DFT results

crystal & space group & case & observed & theory & remark & result \\
\hline
orthorhombic InI (001) with an orthorhombic BaPd (010) overlayer & - & - & - & r2SCAN+rVV10 with HSE06 band edges & this method failed a lab check: a barrier's change between two metals on one substrate & Φ_Bn 0.43 eV; Φ_Bp 0.99 eV \\
K3TmV2O8 & P-3m1 & - & - & DFT-r2SCAN & - & K/G 1.79; longitudinal elastic wave velocity (v_l) 4.85 km s⁻¹; transverse sound velocity 2.75 km s⁻¹; v_m 3.06 km s⁻¹; Debye characteristic temperature 361 K; κ_min 0.91 W/(m K) \\
C6H11AuCl2S3 & P212121, orthorhombic & +2% uniaxial strain along [001] & unstrained C6H11AuCl2S3 (P212121): volume 12.50 Å³/atom (173 K, diffraction) & optB88-vdW & - & volume per atom 12.4 A^3/atom \\
Ti2WO7 & C2/m, monoclinic & - & - & r2SCAN+rVV10 & - & total magnetic moment per atom 0.00 Bohr magnetons per atom \\
NaTa3N5 & Cmcm & - & - & r2SCAN+SOC & The undoped crystal's own electrons and holes change the coefficient by 10 μV/K or more up to 10²¹ per cm³ at 300 K, up to 10²¹ at 600 K and up to 10²¹ at 900 K, and the second set's often at heavier doping and lower temperature too. Those values hang on the overlap, and on giving electrons and holes the same relaxation time. r2SCAN can close a real gap. HSE06 gives these bands no gap & conductivity-to-relaxation-time ratio (undoped, c direction, 300 K) 110 ×10¹⁸ per Ω m s; conductivity-to-relaxation-time ratio (undoped, c direction, 600 K) 110 ×10¹⁸ per Ω m s; conductivity-to-relaxation-time ratio (undoped, c direction, 900 K) 100 ×10¹⁸ per Ω m s \\
NiAlCrO4 & P4122, tetragonal & at 300 K & - & r2SCAN+U & - & lattice thermal conductivity 44 W/(m K); lattice thermal conductivity without isotope scattering 45 W/(m K); lattice contribution to the thermal conductivity with 100 nm grains 15 W/(m K); thermal diffusivity α (lattice only) 15 mm²/s; isochoric volumetric heat capacity 2.99 MJ/(m³ K); heat-capacity-weighted anharmonic phonon linewidth as a percentage of frequency 0.52 \\
Ti33.33O66.67 glass & - & Sb_Ti center & - & DFT-HSE06 & this method failed its lab check; a learned potential made the glass & σ of ε(+1/0) − E_VBM over sites 0.15 eV; σ of ε(0/-1) − E_VBM over sites 0.48 eV; σ of ε(+1/-1) − E_VBM over sites 0.22 eV \\
Hf2Ni3Al9 & C2/c, monoclinic & - & - & DFT-r2SCAN & - & volume per atom 14.7 A^3/atom \\
MgHg2CdS4 & I-42m & (102) surface, ending in MgHg2CdS4 over MgHg2CdS4 & - & r2SCAN+rVV10 & - & vertical relaxation of surface sulfur (negative towards the centre of the slab) 0.17 angstrom; vertical relaxation of surface cadmium (negative towards the centre of the slab) -0.49 angstrom; vertical relaxation of surface mercury (negative towards the centre of the slab) -0.47 angstrom; vertical relaxation of surface magnesium (negative towards the centre of the slab) -0.42 angstrom \\
TiNb3Mo4 & Pmmm, orthorhombic & - & - & DFT-r2SCAN & - & density of states at the Fermi energy 0.88 per eV per atom \\
Er2ZrS5 & Pnma, orthorhombic & - & - & DFT-r2SCAN & - & stiffness coefficient c44 51.9 GPa; stiffness coefficient c55 55.7 GPa; stiffness coefficient c66 48.9 GPa \\
rubidium hexafluorophosphate & R-3m, rhombohedral & - & - & DFT-r2SCAN & - & electron effective mass m_n* (density of states) 0.59 mₑ; effective DOS N_c (T = 300 K) 1.1e+19 cm⁻³; spacing of the two lowest CBs 2.67 eV; hole effective mass 8.9 mₑ; m*_DOS,h 17 mₑ; hole effective density of states (Nv) at 300 K 1.7e+21 cm⁻³ \\